DFT results

AcMo(PO₄)₂ (P-3, #147); r²SCAN+U shifted to the HSE06 gap; direct optical absorption onset E_onset at 1 μm⁻¹: 5.16 eV; calculated absorption edge offset above Eg: 1.19 eV; direct optical absorption onset E_onset at 10 μm⁻¹: 6.50 eV; optical absorption coefficient for vertical transitions at a wavelength of 589 nm: 0.00 per μm; photovoltaic efficiency limit of a 0.5 μm film from direct optical transitions: 0.0 %
CsCdBr3 (P63/mmc); r²SCAN + SOC; r2SCAN band gap with spin-orbit coupling: 3.46 eV [experiment: optical gap 4.1 eV (experimental value quoted from earlier work)]
MnH₂I₅ (P1, #1); r²SCAN+U+rVV10 shifted to the HSE06 gap; calculated absorption edge offset above Eg: 0.21 eV; direct optical absorption onset E_onset at 10 μm⁻¹: 1.07 eV; photovoltaic efficiency limit of a 0.5 μm film from direct optical transitions: 20.6 %
intermetallic ZrTaPd₄ (Cmmm, #65); r²SCAN; 450 nm reflectance: 47 %; 550 nm reflectance: 44 %; 633 nm reflectance: 41 %; 650 nm reflectance: 40 %
Ho₂ReB₆ (holmium rhenium boride) (Pbam, #55); r²SCAN; absorptive part of the interband relative permittivity at 3 eV: 13; absorptive part of the interband relative permittivity at 5 eV: 10
SrBi₂IrO₆ (strontium bismuth iridium oxide) (P2₁/c, #14); r²SCAN; B/G ratio: 1.87; vl: 3.88 km s⁻¹; transverse elastic wave velocity vt: 2.17 km s⁻¹; average sound velocity: 2.41 km s⁻¹; Debye temperature (ΘD): 293 K; κ_min: 0.76 W m⁻¹ K⁻¹
Fe₂MoO₆ (iron molybdenum oxide) (P6₃/m, #176); r²SCAN+U; ΔHf: -1.69 eV/atom
La2Pd4Ga3Sb (P-4m2); r²SCAN; absorptive part of the interband relative permittivity at 3 eV: 7.8; absorptive part of the interband relative permittivity at 5 eV: 7.0
B2 RhGa (Pm-3m); vdW-DF2; V/N: 15.4 Å^3/atom [experiment: volume 13.55 Å³/atom (diffraction)]
LaBi₂O₄F (P4/mmm, #123); r²SCAN; in-plane (ab) hole effective mass: 2.2 m_0; mh* (∥ c): 0.90 m_0
TiNi₁₀B₃ (titanium nickel boride) (Fm-3m, #225); r²SCAN; titanium 3d density of states at the Fermi energy per eV per titanium atom: 0.54; nickel 3d density of states at the Fermi energy per eV per nickel atom: 0.46; boron 2p density of states at the Fermi energy per eV per boron atom: 0.20
CaGeS2 (Pmc21); r²SCAN; B0: 46 GPa
Ba2MgB2S6 (C2/m), holes; HSE06 + SOC; Seebeck coefficient S at T = 900 K and doping concentration 1e+18 cm⁻³: 696 μV K⁻¹; Seebeck coefficient S at T = 900 K and doping concentration 1e+19 cm⁻³: 497 μV K⁻¹; Seebeck coefficient S at T = 900 K and doping concentration 1e+20 cm⁻³: 300 μV K⁻¹; Seebeck coefficient S at T = 900 K and doping concentration 1e+21 cm⁻³: 116 μV K⁻¹
USb₂S₆ (C2/m, #12); r²SCAN+rVV10; electron effective mass m*: 3.20 m_0
TaNbS₄ (tantalum niobium sulfide) (P-6m2, #187); r²SCAN+rVV10; 450 nm reflectance: 32 %; 550 nm reflectance: 28 %; 633 nm reflectance: 28 %; 650 nm reflectance: 28 %
NaVO₂F₂ (P2₁, #4), at 300 kelvin; r²SCAN; median mean free path Λ of thermal energy carriers: 3.1 nm; median speed of heat-carrying phonons: 2.7 km s⁻¹; median lifetime of heat-carrying phonons: 1.2 ps